wurtzite AlAs [P63mc], temperature: 300, bands: hse06, carriers: holes, doping: 19 by strained cells' stresses (r2SCAN) => input longitudinal modulus for the AMSET calculation 134 GPa
amorphous Y2O3, As on Y's site by HSE06 (remark: this method failed its lab check; a learned potential made the glass) => SD of the (+2/+1) level above E_V over sites 0.48 eV, SD of the (+1/0) level above E_V over sites 0.34 eV, SD of the (0/-1) level above E_V over sites 0.19 eV, SD of the (+2/0) level above E_V over sites 0.40 eV
Ni3S [C2] by r2SCAN => Ni 3d orbital occupancy per atom 8.9, occupied Ni 3d band center relative to the Fermi level -1.95 eV, S 3p orbital occupancy per atom 4.5, occupied S 3p band center relative to the Fermi level -6.86 eV
Bi2Au5F21 [P-1] by r2SCAN => formation energy -1.60 eV atom⁻¹
Li7Sr2CuN4 [Imm2] by r2SCAN => mean Bader charge on lithium atoms 0.85 e, mean Bader charge on strontium atoms 1.37 e, mean Bader charge on copper atoms 0.13 e, mean Bader charge on nitrogen atoms -2.20 e
Cd6ZnSe7 [R3m] by B3LYP+SOC => calculated electronic band gap 1.58 eV
CaS3O10 [P21/c] by r2SCAN shifted to the HSE06 gap => optical absorption edge at 1 μm⁻¹ (direct transitions only) 7.74 eV, calculated offset of the absorption onset above the band gap 0.46 eV, optical absorption edge at 10 μm⁻¹ (direct transitions only) 8.62 eV, direct optical absorption coefficient α at λ = 589 nm 0.00 per μm, photovoltaic efficiency limit of a 0.5 μm film from direct optical transitions 0.0 %
fluorite-type NiSi2(110) deposited on monoclinic La2Si2O7(011) by r2SCAN+rVV10 => minimum interfacial distance 1.70 Å, interface dipole 2.20 eV
TiMn2 [Cmcm], double counting: fixed, bands: pbesol, kelvin: 600 by PBEsol+DMFT at 600 K with a fixed double counting => magnetic-ion character at the poorer band edge in DMFT, set to 0 if gapless or if a wide band determines the gap 0.00 %
In5As3P2 [C2] by evGW0 => calculated electronic band gap 0.73 eV [expt.: In5As3P2 (alloy, F-43m): band gap = 0.79 eV (film, 77 K, photoluminescence)]
BaVTeO6 [P-31c] by r2SCAN => square root of the per-axis mean-square displacement (MSD) of Ba at 0 K 0.040 Å, square root of the per-axis mean-square displacement (MSD) of V at 0 K 0.040 Å, square root of the per-axis mean-square displacement (MSD) of Te at 0 K 0.032 Å, square root of the per-axis mean-square displacement (MSD) of O at 0 K 0.058 Å
SrRh2Ga5 [Immm] by r2SCAN => calculated electronic band gap 0.00 eV